Calculated properties

r2SCAN run on SrIn3 intermetallic (Pmmn) finished: formation energy = -0.44 eV per atom
r2SCAN+U run on RaCuCmO2(BO3) (P4bm) finished: formation energy = -2.69 eV per atom
mBEEF run on Mg2CdPd3Zn2 (Immm) finished: formation energy = -0.58 eV per atom
HSE06+D3 run on HfOsWSe6 (hafnium osmium tungsten selenide) (P1) finished: formation energy = -0.76 eV per atom
r2SCAN+rVV10 run on Cs2LiCu2Br6 (cesium lithium copper bromide) (C2/m) finished: formation energy = -1.23 eV per atom
LAK run on Cu3Ni intermetallic (P63/mmc) (remark: doubtful: it includes the strain energy of another functional's geometry) finished: formation energy = 0.09 eV per atom
LDA run on V2GaC (P63/mmc) (remark: doubtful: it includes the strain energy of another functional's geometry) finished: formation energy = -0.59 eV per atom
r2SCAN+rVV10 run on KLaPbF6 (potassium lanthanum lead fluoride) (P3) (remark: doubtful) finished: formation energy = -3.58 eV per atom
r2SCAN run on ThCu4Al8 (I4/mmm) finished: formation energy = -0.30 eV per atom
r2SCAN+U run on YTiNbO6 (yttrium titanium niobium oxide) (P21/c) finished: formation energy = -3.47 eV per atom
LDA run on Mg2PbSnSe4 (magnesium lead tin selenide) (Pmm2) (remark: doubtful: it includes the strain energy of another functional's geometry) finished: formation energy = -0.83 eV per atom
r2SCAN+U run on NaAg2NiCl6 (P1) finished: formation energy = -0.98 eV per atom
PBEsol run on TiSn3S6Se2 (R-3m) finished: formation energy = -0.60 eV per atom
r2SCAN+rVV10 run on Pt3Bi4Te2 (platinum bismuth telluride) (P31m) finished: formation energy = -0.31 eV per atom
PBE+U run on orthorhombic perovskite terbium orthoferrite finished: formation energy = -2.78 eV per atom [lab value: formation enthalpy -1384 kJ/mol, or -2.869 eV/atom (compiled experimental thermochemistry)]
r2SCAN run on Mg2ZnSeS2 (Cmc21) finished: formation energy = -1.37 eV per atom